Computed values

R-3c Cr2O3(0001) on F-43m InP(111)A, fit 2 by r2SCAN+rVV10 → work of separation 1.47 J/m², shortest distance across 2.29 Å, interface dipole -1.18 eV
orthorhombic RhScZnO$_{4}$ [Imma, #74], holes in the valence band by r2SCAN + spin-orbit coupling (remark: The undoped crystal's own electrons and holes change the coefficient by 10 μV/K or more up to 10¹⁸ per cm³ at 900 K, and the second set's often at heavier doping and lower temperature too. Those values hang on the gap, and on giving electrons and holes the same relaxation time. r2SCAN usually makes a gap too narrow. HSE06 gives these bands a gap of 2.66 eV) → highest power factor over relaxation time (with a coefficient of at least 100 microvolt per K, 300 K) 8.4 ×10¹⁰ W/(m K² s)
tetragonal ordered In$_{0.5}$Al$_{0.5}$P [P$\bar{4}$m2, #115], In-site Cr, optimal growth conditions for forming the defect by r2SCAN with HSE06 band edges → formation energy with Fermi level in mid gap 1.49 eV
P63/mmc CaIn2P2(0001) on I41/amd ScVO4(100) by r2SCAN+rVV10 with HSE06 band edges → valence offset (film less substrate) 3.32 eV, conduction offset (film less substrate) 0.32 eV
Ca3Ni4As4 [Immm] by r2SCAN meta-GGA → density 5.59 g/cm³, energy above competing phases 2 meV/atom, cohesive energy 4.13 eV/atom, states at Fermi level 0.53 per eV per atom
cubic Cr$_{22}$MoC$_{6}$ [Fm$\bar{3}$m, #225] by r2SCAN meta-GGA → density 7.08 g/cm³, energy above competing phases 128 meV/atom, cohesive energy 4.30 eV/atom, states at Fermi level 0.60 per eV per atom
Rb2SiAsP [Ima2] by HSE06 hybrid DFT → calculated smallest direct gap 2.329 eV, hole mass (harmonic mean over directions) 0.838 m_e
tetragonal SnAlAg$_{2}$ [P4/mmm, #123] by r2SCAN meta-GGA → electrons per atom (filled shells, Sn 5p) 2.7, band centre from the Fermi level (filled shells, Sn 5p) -3.66 eV
tetragonal GaCu$_{2}$BS$_{4}$ [I$\bar{4}$, #82], at 600 kelvin by r2SCAN meta-GGA → lattice thermal conductivity 3.2 W/(m K), isotopically pure lattice thermal conductivity 3.2 W/(m K), lattice thermal conductivity in 100 nm grains 2.0 W/(m K), lattice thermal diffusivity 1.3 mm²/s, isochoric heat capacity 2.43 MJ/(m³ K), heat capacity weighted anharmonic linewidth percent of frequency 4.4
Hf3Ga3Al [Cmcm] by r2SCAN meta-GGA → permittivity at 633 nm (ε1) 3.8, permittivity at 633 nm (ε2) 19
monoclinic TaScSr$_{2}$S$_{6}$ [P2$_{1}$/c, #14] by r2SCAN meta-GGA → quadrupole coupling size (Sc) 4.08 MHz, highest NQR line (Sc) 0.858 MHz, field gradient Vzz (Ta) 4.94 ×10²¹ V/m², field gradient's asymmetry (Ta) 0.34, quadrupole coupling size (Ta) 379 MHz, highest NQR line (Ta) 80.3 MHz
tetragonal Ni$_{5}$Pt$_{4}$ [I4/mmm, #139] by DFT (PBEsol) → density of states within about 0.2 eV of the Fermi level 1.672 states/eV per atom, spin polarisation near the Fermi level -50.96 %, largest spin moment on one atom 0.731 μB
orthorhombic ZnAgPS$_{4}$ [Pna2$_{1}$, #33], Zn vacancy, optimal growth conditions for forming the defect by r2SCAN with HSE06 band edges (remark: further charges may be stable) → formation energy with Fermi level in mid gap -0.08 eV
orthorhombic Sr$_{2}$OTe(110) surface [Cmcm, #63], slab thickness = 4.1 Å by HSE06 hybrid DFT → surface ionization energy 4.4 eV
tetragonal AlIn$_{2}$Mg$_{9}$ [P4/mmm, #123], Mg-site Ca (site 1 of 4), substituted fraction x = 1/36 by HSE06 hybrid DFT → density of states within about 0.4 eV of the Fermi level 0.362 states/eV per atom
trigonal RhSeF [P3m1, #156] by r2SCAN and r2SCAN+rVV10 (remark: signs depend on the cell's orientation) → electrons' part of the Pockels coefficient (r51) -2.94 pm/V, electrons' part of the Pockels coefficient (r22) -2.21 pm/V, electrons' part of the Pockels coefficient (r13) -1.17 pm/V, electrons' part of the Pockels coefficient (r33) 2.31 pm/V
IrRhPt10 [I4/mmm] by PET-OMAD-S (machine-learned potential) → volume 15 Å³/atom
monoclinic ReAgCl$_{6}$ [C2/m, #12] by HSE06 hybrid DFT → calculated band gap 0.9 eV
monoclinic AgNa$_{5}$S$_{3}$ [C2/c, #15] by r2SCAN meta-GGA → mean electron mass 0.28 m_e
R-3m RbHoO2(10-14) on Cmcm Ta3N5(001) by r2SCAN+rVV10 with HSE06 band edges (remark: 4f levels left out) → valence offset (film less substrate) -2.10 eV, conduction offset (film less substrate) 0.726 eV
tetragonal TaNbPb$_{2}$O$_{6}$ [P4/mmm, #123], pressure: 8 GPa by HSE06 hybrid DFT → density of states within about 0.2 eV of the Fermi level 0.270 states/eV per atom
hexagonal zinc telluride [P6$_{3}$/mmc, #194] by r2SCAN meta-GGA → volume 24 Å³/atom; vs expt.: ZnTe (F-43m): volume 28.08 Å³/atom (diffraction)
rhombohedral Zn$_{2}$Mg$_{7}$Ca$_{3}$ [R$\bar{3}$m, #166] by r2SCAN meta-GGA → interband ε2 (3 eV) 5.5, interband ε2 (5 eV) 2.6
tetragonal Os$_{2}$LuGe$_{2}$ [I4/mmm, #139] by r2SCAN meta-GGA (remark: without LO-TO splitting) → top optical phonon 292 cm-1
orthorhombic ZnMg$_{2}$S$_{3}$ [Cmc2$_{1}$, #36] by r2SCAN meta-GGA → shear modulus 24 GPa, Young's modulus 65 GPa
NbS3 [P21/c], S vacancy, site 4e at 0.38 0.16 0.59, in the growth that favours it most by r2SCAN+rVV10 with HSE06 band edges (remark: further charges may be stable) → formation energy with Fermi level at valence band top (charge 0) 0.71 eV
monoclinic YSbBr$_{6}$ [C2, #5] by r2SCAN+rVV10 → electron mass (at 3° from [101]) 0.75 m_e, electron mass (along b) 3.5 m_e, electron mass (along [10−1]) 4.7 m_e
Pb4ZrTi3O12 [I4mm] by r2SCAN meta-GGA → hole mass (in the ab plane) 0.47 m_e, hole mass (along c) 1.1 m_e
K2PuHfO6 [Fm-3m] by r2SCAN meta-GGA → calculated band gap 0.6 eV
cubic Sc$_{4}$H$_{7}$ [P$\bar{4}$3m, #215] by r2SCAN meta-GGA → mean energy to give off all its H2 2.25 eV per molecule, mass that it can give off as H2 3.78 %
tetragonal Pd$_{9}$Mn$_{7}$ [I4/mmm, #139], pressure: 12 GPa by PET-OMat-S (machine-learned potential) (remark: not the ground state) → volume 14 Å³/atom
Ca2Ag7Al3 [P2/m] by r2SCAN meta-GGA → shear modulus 34.7 GPa, Young's modulus 90.7 GPa, Poisson ratio 0.31, density 6.40 g/cm³, hydrostatic bulk modulus 77.4 GPa, universal anisotropy index 0.12